Computed values

| Compound | Space group | System | experiment | Functional | Remark | Result |
|---|---|---|---|---|---|---|
| C6Cr23 | Fm-3m | rhodium dopant on a chromium site (Rh(Cr)) (3-fold site), 1 out of 23 | - | DFT-r2SCAN | - | mean density of states in a window of roughly ±0.4 eV centred on E_F 0.815 states/eV per atom |
| Sr(N3)Cl | P21/m | - | - | DFT-r2SCAN | - | formation energy -1.03 eV per atom |
| C12H7ClFN3 | P-1 | - | - | r2SCAN+rVV10 | - | theoretical density 1.65 g/cm^3 |
| BiF7Si | P21 | - | - | DFT-r2SCAN | - | ion-clamped dielectric constant 2.42; lattice contribution to the static dielectric constant 8.59; index of refraction (n) 1.56; birefringence 0.016; normal-incidence reflectivity from ε_∞ 0.047; electronic contribution to the polarizability 9.09 Å³ per formula unit |
| P4PdSn3 | Pc | - | - | SevenNet-l3i5 (machine-learned potential) | - | atomic volume 24.7 A^3/atom |
| BiKO2 | C2/c | - | - | DFT-r2SCAN | - | G 19.4 GPa; elastic modulus (E) 48.6 GPa; Poisson ratio 0.25; theoretical density 6.08 g/cm^3; B 27.6 GPa; universal anisotropic index 1.7 |
| Hf2S4Se2Zr | Cm | - | - | DFT-PBEsol | doubtful | m_e* 0.53 m_e |
| Sc3Cu4Ge2Si2 | Immm | - | - | DFT-r2SCAN | - | reflectance (λ = 450 nm) 49 %; reflectance (λ = 550 nm) 53 %; reflectance (λ = 633 nm) 51 %; reflectance (λ = 650 nm) 51 % |
| BaSb2Sn | I4/mcm | - | - | r2SCAN+rVV10 | - | first-neighbor distance r(Sn–Sb) 2.88 angstrom; first-neighbor distance r(Ba–Sb) 3.62 angstrom |
| As3GeS2Sc6 | C2/m | - | - | DFT-r2SCAN | - | N(E_F) 0.21 per eV per atom |
| Fe3Hf2Sn | P63/mmc | - | - | DFT-r2SCAN | - | 5d orbital population per Hf atom (occupied states) 3.1; barycentre of the filled part of the Hf 5d band referenced to the Fermi energy -2.34 eV; 3d orbital population per Fe atom (occupied states) 6.8; barycentre of the filled part of the Fe 3d band referenced to the Fermi energy -2.54 eV; 5s orbital population per Sn atom (occupied states) 1.3; barycentre of the filled part of the Sn 5s band referenced to the Fermi energy -8.78 eV |
| AgHfO6Te | C2/c | - | - | DFT-r2SCAN | - | net magnetization 0.00 Bohr magnetons per atom |
| CTeTi3 | C2/m | - | - | r2SCAN+rVV10 | - | net magnetization 0.00 Bohr magnetons per atom |
| InK2O4Sc | P2/m | - | - | r2SCAN+D3(BJ) | - | softest optical mode frequency at q = 0 (negative if unstable) 117.0 cm-1; ⟨ε_∞⟩ 3.596; directionally averaged long-wavelength refractive index 1.896 |
| C12H10Dy2O16 | P-1 | O vacancy, site 2i at 0.02 0.82 0.51 | - | r2SCAN+rVV10 with HSE06 band edges | 4f levels left out | (2+/0) CTL above the VBM 2.04 eV; (2+/0) CTL below the CBM 2.67 eV |
| Hf2MnFeRu4 | I4/mmm | on the lattice of Ta2MnFeRu4 | - | DFT-PBEsol | - | softest optical mode frequency at q = 0 (negative if unstable) 83.88 cm-1 |
| AlAuSn | P4/nmm | - | - | DFT-r2SCAN | - | reflectance (λ = 450 nm) 70 %; reflectance (λ = 550 nm) 67 %; reflectance (λ = 633 nm) 64 %; reflectance (λ = 650 nm) 64 % |
| B6NbV4 | Cmmm | - | - | DFT-r2SCAN | metallic, and in good metals electrons carry most of the heat | K/G 1.20; longitudinal acoustic velocity 10.1 km/s; S-wave velocity V_S 6.32 km/s; average sound velocity 6.96 km/s; Debye temperature θ_D 993 K; κ_ph,min 2.9 W/m-K |
| LiMnNiGe | F-43m | - | - | DFT-r2SCAN | - | interband part of Im ε(ω) at a photon energy of 0.5 eV 21; interband part of Im ε(ω) at a photon energy of 0.75 eV 7.8; interband part of Im ε(ω) at a photon energy of 1 eV 3.2; interband part of Im ε(ω) at a photon energy of 1.25 eV 2.1; interband part of Im ε(ω) at a photon energy of 1.5 eV 8.7; interband part of Im ε(ω) at a photon energy of 2 eV 11 |
| TlNbF6 | R-3 | - | - | r2SCAN + SOC | - | energy separation of the spin-split valence bands 0.00 meV; linear-in-k valence-band spin-splitting parameter 0.00 eV Å; SOC-induced conduction-band spin splitting 0.00 meV; linear spin-splitting coefficient of the conduction band 0.00 eV Å |
| Au3Cr | I4/mmm | - | - | DFT-r2SCAN | - | elastic stiffness C11 183 GPa; elastic stiffness C12 110 GPa; elastic stiffness C13 127 GPa; elastic stiffness C33 182 GPa; elastic stiffness C44 63.8 GPa; elastic stiffness C66 35.1 GPa |
| Ag2Mg2P4Sr3 | P-3m1 | (10-10)-plane biaxial strain: -1% | - | DFT-r2SCAN | - | softest optical mode frequency at q = 0 (negative if unstable) 57.95 cm-1 |
| dilithium tartrate | P21/c | - | volume = 8.86 Å³/atom (120 K, diffraction) | r2SCAN+rVV10 | - | atomic volume 8.6 A^3/atom |
| Br8K2NpSn | P2/m | - | - | r2SCAN+U | - | hull distance 94 meV atom⁻¹; theoretical density 3.83 g/cm^3 |